Simulation summary

CoB₃₁N₃₂ in No. 5; r2SCAN+rVV10; maximum magnetic moment on an individual atom: 2.48 Bohr magnetons
IrLa₃NSe in No. 11; r2SCAN+rVV10; incompressibility: 49 GPa
AuCu2 in Cmcm; BEEF-vdW; DOS near E_F (about ±0.4 eV): 0.280 states/eV per atom
MnZr₆S₂ in No. 189; r2SCAN meta-GGA; free-carrier plasma frequency: 2.40 eV; v_F,rms: 2.41 ×10⁵ m/s; resistivity–mean free path product (ρλ): 23.2 ×10⁻¹⁶ Ω m²; smallest intraband plasma frequency: 1.69 eV; ω_p,max: 3.39 eV; electrical resistivity times electron mean free path (ρ·λ) for transport along the best axis: 13.1 ×10⁻¹⁶ Ω m²
scheelite-type CrSrO₄; HSE06 hybrid DFT; theoretical band gap E_g: 3.85 eV; vs experiment: CrSrO4 (P21/c): band gap 2.44 eV (powder, UV-visible diffuse reflectance)
Pd7ZnSb2 in I4/mmm; r2SCAN meta-GGA; C11: 172 GPa; C12: 124 GPa; C13: 131 GPa; C33: 183 GPa; C44: 58.9 GPa; C66: 59.5 GPa
kurgantaite (SrCaB₅O₉Cl·H₂O); r2SCAN meta-GGA; refractive index with the optical electric field at polar angle 46° from the z-axis and azimuthal angle −115° from the x-axis: 1.651; refractive index with the optical electric field at polar angle 45° from the z-axis and azimuthal angle 77° from the x-axis: 1.654; refractive index with the optical electric field at polar angle 84° from the z-axis and azimuthal angle −19° from the x-axis: 1.682
Ni2In3Bi in Fmm2, on the lattice of Ag2In3Bi; HSE06 hybrid DFT; theoretical band gap E_g: 0.00 eV
AlZn₃Pd₄La₂ in No. 115; r2SCAN meta-GGA (remark: metallic, and in good metals electrons carry most of the heat); bulk-to-shear modulus ratio: 6.59; speed of longitudinal sound waves: 3.89 km s⁻¹; S-wave velocity V_S: 1.38 km s⁻¹; average speed of sound: 1.57 km s⁻¹; Debye temperature T_D: 174 K; minimal lattice thermal conductivity (k_min): 0.51 W/m·K
Al₂AuBa in No. 63; r2SCAN meta-GGA; ε_1 at 633 nm: -0.56; imaginary relative permittivity (2nk) at 633 nm: 13
SrGaO₄B in No. 55; r2SCAN meta-GGA; NLO coefficient d_powder: 0.00 pm/V; d_max for E(2ω) ∥ E(ω): 0.00 pm/V
Y₅Si₄ in No. 92, (001) surface; r2SCAN meta-GGA; surface energy σ: 1.16 J/m2
Se-for-N substitution at the Pt/GaN interface, Pt(311) on GaN(101̄0), areal density 2.02 × 10¹⁴ cm⁻²; HSE06 hybrid DFT (remark: a lone dopant may differ; an idealized interface; the same calculation in r2SCAN failed its lab check on Si and Ge); electron SBH: 1.31 eV; Schottky barrier height for holes: 1.88 eV
TlI-type SnS, gallium interstitial (Gaᵢ); a hydrogen-like model (on r2SCAN+rVV10's band mass) (remark: a hydrogen-like estimate); E_C − E_D: 0.00 eV
ordered GaP₀.₈₇₅Sb₀.₁₂₅ in No. 121; DFT (PBEsol); directionally averaged hole effective mass (harmonic mean): 0.193 m_e
Hf₇Al₁₅BeAsO₄₀ in No. 1; r2SCAN0; volume: 10.8 Å³/atom